{"formula": "VRe", "sg": "Pm-3m, no. 221", "xc": "DFT (r2SCAN)", "energy of formation [eV/atom]": -0.44}
{"formula": "Ni2PtAl", "sg": "I-4m2, no. 119", "xc": "DFT (r2SCAN)", "resistivity times mean free path along worst axis [×10⁻¹⁶ Ω m²]": 10.3, "spin polarisation of current [%]": 50}
{"formula": "C5H12N2S", "sg": "P21/c, no. 14", "case": "under 1 GPa", "xc": "r2SCAN+D3(BJ)", "lowest optical phonon at the zone centre (negative if imaginary) [cm⁻¹]": 43.48}
{"formula": "Fe6GaGe", "sg": "P4/mmm, no. 123", "xc": "DFT (r2SCAN)", "highest phonon frequency [cm-1]": 314, "mean phonon frequency [cm-1]": 204, "Debye temperature of the mean phonon frequency [K]": 392, "widest phonon gap [cm-1]": 0, "zero point energy [meV/atom]": 38.0, "isochoric specific heat at 298 K [J/(g K)]": 0.384}
{"formula": "CaYCuSeS2", "sg": "Cmcm, no. 63", "xc": "DFT (r2SCAN)", "field gradient Vzz (Cu) [×10²¹ V/m²]": 2.22, "field gradient's asymmetry (Cu)": 0.51, "quadrupole coupling size (Cu) [MHz]": 11.8, "highest NQR line (Cu) [MHz]": 6.16, "field gradient Vzz (Se) [×10²¹ V/m²]": -7.00, "field gradient's asymmetry (Se)": 0.24}
{"formula": "cubic YZn (110) on B1 MgO (100)", "xc": "r2SCAN+rVV10", "shortest distance across [Å]": 2.37}
{"formula": "C13H10N4O5", "sg": "C2, no. 5", "measured": "volume = 9.89 Å³/atom (120 K, diffraction)", "xc": "rVV10", "volume [Å³/atom]": 9.6}
{"formula": "Ni2Ga", "sg": "P63/mmc, no. 194", "xc": "DFT (r2SCAN)", "interband ε2 (3 eV)": 8.4, "interband ε2 (5 eV)": 8.7}
{"formula": "ZrCuSiAs", "sg": "P4/nmm, no. 129", "case": "holes in the valence band", "xc": "HSE06 with spin–orbit coupling", "Seebeck coefficient at 600 K (doping 1e+18 per cm³) [μV/K]": -13, "Seebeck coefficient at 600 K (doping 1e+19 per cm³) [μV/K]": -13, "Seebeck coefficient at 600 K (doping 1e+20 per cm³) [μV/K]": -14, "Seebeck coefficient at 600 K (doping 1e+21 per cm³) [μV/K]": -17}
{"formula": "CaMnSn", "sg": "P4/nmm, no. 129", "case": "300 K", "xc": "DFT (r2SCAN)", "frequency below which heat is carried (50%) [cm-1]": 51, "frequency below which heat is carried (90%) [cm-1]": 144}
{"formula": "Ag5Au3S4", "sg": "P1, no. 1", "xc": "DD-r2SCANH with spin-orbit coupling", "excess of the least direct gap over the band gap by DD-r2SCANH [eV]": 0.04}
{"formula": "WFePd4", "sg": "P4/mmm", "xc": "DFT (r2SCAN)", "states at the Fermi level per eV per atom of its element (W 5d)": 0.86, "states at the Fermi level per eV per atom of its element (Fe 3d)": 0.86, "states at the Fermi level per eV per atom of its element (Pd 4d)": 0.31}